DFT results

cubic HfN (100)/tetragonal Ti5Si4 (001); r2SCAN+rVV10; work of separation: 2.74 J/m²; shortest distance across: 1.90 Å; contact potential: -1.90 eV
ordered Zr0.75Ti0.25O2 (space group P-43m), -1.2% biaxial strain parallel to (001); HSE06 hybrid DFT; volume: 11 Å³ per atom
PmCsSiO4 (space group P2_1/m); r2SCAN meta-GGA; electron density of states mass: 0.53 m_e; effective density of conduction states at 300 K: 9.7e+18 per cm³; distance to the next conduction band: 0.47 eV; hole mass: 8.8 m_e; hole density of states mass: 9.2 m_e; effective density of valence states at 300 K: 7e+20 per cm³
Pb4Sn2SiO8 (space group I-4m2); DFT (PBEsol); hole mass (harmonic mean over directions): 0.741 m_e; highest zone-centre vibration of the computed cell: 819.7 cm⁻¹
Ca2ThMoO4(AsO4)(PO4) (space group I41md); r2SCAN meta-GGA; energy of formation: -2.8 eV per atom
Sn8AgCa2 (space group P4/mmm); r2SCAN meta-GGA; width of hyperbolic range: 0.00 eV; mean interband ε2 from 800 to 2500 nm: 77
La5Zn2Sn (space group I4/mcm); r2SCAN meta-GGA; states at the Fermi level: 0.73 per eV per atom
pyrochlore Ru2Cd2O7; r2SCAN meta-GGA (remark: without LO-TO splitting); top optical phonon: 784 cm⁻¹
srebrodolskite (Fe2Ca2O5); r2SCANh; lattice constant a: 5.419 Å; lattice constant b: 14.660 Å; lattice constant c: 5.574 Å [expt.: a = 5.39, b = 14.68, c = 5.64 Å (diffraction, on the paper's own axes)]
scheelite WSrO4 (space group I4_1/a); r2SCAN meta-GGA; mean electron mass: 3.01 electron masses
FrP2IO8 (space group C2/m); r2SCAN meta-GGA; mean Bader charge (Fr): 0.94 e; mean Bader charge (P): 3.84 e; mean Bader charge (I): 2.83 e; mean Bader charge (O): -1.43 e
HgCd3STe3 (space group P3m1), under uniaxial strain of -1% in the [11-20] direction; Stillinger-Weber (force field); lowest optical phonon at the zone centre (negative if imaginary): 33.70 cm⁻¹
MgCaTe2 (space group R-3m); TASK; mean electron mass: 0.39 electron masses
NiBa4AsO8 (space group Cmmm); HSE06 hybrid DFT; net moment: 0.1 μB per atom
La3YCo2 (space group C2/m); r2SCAN meta-GGA; field gradient Vzz (Y): 5.55 ×10²¹ V/m²
hexagonal Ru (0001)/cubic Mo3Ga (111); r2SCAN+rVV10; work of separation: 5.05 J/m²; shortest distance across: 2.51 Å; contact potential: 1.16 eV
La2CuZn4Al3 (space group P-4m2); r2SCAN meta-GGA; states at the Fermi level: 0.46 per eV per atom
Al4SrO7 (space group C2/c); HSE06 hybrid DFT; electronic permittivity: 2.59; refractive index: 1.61; birefringence: 0.033; reflectance below the gap: 0.054; electronic polarisability: 13.0 Å³ per formula unit [expt.: refractive index 1.614 (at 589 nm, least principal value)]
Al2CuY8 (space group C2/m); r2SCAN meta-GGA; bulk modulus: 48 GPa
NbTaLi2O6 (space group R3), at T = 600 K; r2SCAN meta-GGA; frequency below which heat is carried (50%): 77 cm-1; frequency below which heat is carried (90%): 283 cm-1
ZnPtBa2 (space group Amm2); DFT (PBEsol); lowest optical phonon at the zone centre (negative if imaginary): 52.08 cm⁻¹; electron-phonon coupling constant λ: 0.411; electrons' mean free path at 300 K: 4.527 nm
C9H12N4O4S (space group P-1); r2SCAN+rVV10; field gradient Vzz (S): 20.2 ×10²¹ V/m²; field gradient's asymmetry (S): 0.78; quadrupole coupling size (S): 33.8 MHz; highest NQR line (S): 18.6 MHz
Ga2LiSbTe2 (space group I-4m2); r2SCAN+rVV10; energy of formation: -0.5 eV per atom
Sn6AuCu (space group C2/m); r2SCAN meta-GGA; plasma frequency: 3.81 eV; rms Fermi velocity: 5.68 ×10⁵ m/s; resistivity times mean free path: 20.7 ×10⁻¹⁶ Ω m²; lowest plasma frequency: 3.60 eV; highest plasma frequency: 3.98 eV; resistivity times mean free path along best axis: 18.8 ×10⁻¹⁶ Ω m²
CuTa5 (space group C2/m); r2SCAN meta-GGA; energy of formation: 0.1 eV per atom
Sn3Ba5 (space group I4/mcm); HSE06 + SOC; undoped Seebeck coefficient with scattering by density of states (600 K): 37 μV/K; undoped Seebeck coefficient with scattering by density of states (900 K): 40 μV/K
UCs3S4 (space group Cmmm); r2SCAN+rVV10; mean Bader basin volume (Cs): 39.4 Å³; mean Bader basin volume (U): 19.4 Å³; mean Bader basin volume (S): 34.2 Å³
Cd11Ga(CN2)12 (space group C2/m), (101) surface; r2SCAN meta-GGA; surface ionization energy: 5.0 eV
Pd6UCa (space group P4/mmm); r2SCAN meta-GGA; states at the Fermi level per eV per atom of its element (Ca 3d): 0.15; states at the Fermi level per eV per atom of its element (U 6d): 0.30; states at the Fermi level per eV per atom of its element (U 5f): 0.95; states at the Fermi level per eV per atom of its element (Pd 4d): 0.074
Nb2Ca4O9 (space group P2_1/c), interstitial niobium (Nb(i)); DD-RSH-CAM; transition level above valence band (+5/+4): 4.24 eV; transition level below conduction band (+5/+4): 2.01 eV; transition level above valence band (+4/+3): 4.39 eV; transition level below conduction band (+4/+3): 1.86 eV; transition level above valence band (+3/+2): 4.94 eV; transition level below conduction band (+3/+2): 1.31 eV
CoMnZrHf (space group P4mm); r2SCAN meta-GGA; plasma frequency: 3.18 eV; rms Fermi velocity: 3.01 ×10⁵ m/s; resistivity times mean free path: 16.1 ×10⁻¹⁶ Ω m²; lowest plasma frequency: 1.31 eV; highest plasma frequency: 3.78 eV; resistivity times mean free path along best axis: 11.5 ×10⁻¹⁶ Ω m²
Zn5Y (space group P6/mmm); r2SCAN meta-GGA; bulk modulus: 92 GPa